r²SCAN gives rhombohedral BaGePd2 (space group R-3m, No. 166) a DOS at E_F of 0.57 per eV per atom.

In the lab, MnTe (Fm-3m) shows a volume of 26.73 Å³/atom (diffraction). GGA-PBEsol predicts that hexagonal manganese telluride (space group P63/mmc, No. 194) (remark: not the ground state) has an atomic volume of 21 Å^3/atom.

In experiments on Ni3Si (cubic, Pm-3m), the density is 7.9 g/cm³. r²SCAN predicts that tetragonal trinickel silicide (space group I4/mmm, No. 139) has a ρ of 8.12 g/cm^3, an energy relative to the most stable decomposition products of 47 meV per atom, an energy of cohesion of 5.05 eV atom⁻¹ and a N(E_F) of 0.50 per eV per atom.

r²SCAN predicts that tetragonal AuInPt6 (space group P4/mmm, No. 123) has a hyperbolic window width of 0.00 eV and an average interband ε₂ between 800 and 2500 nm of 48.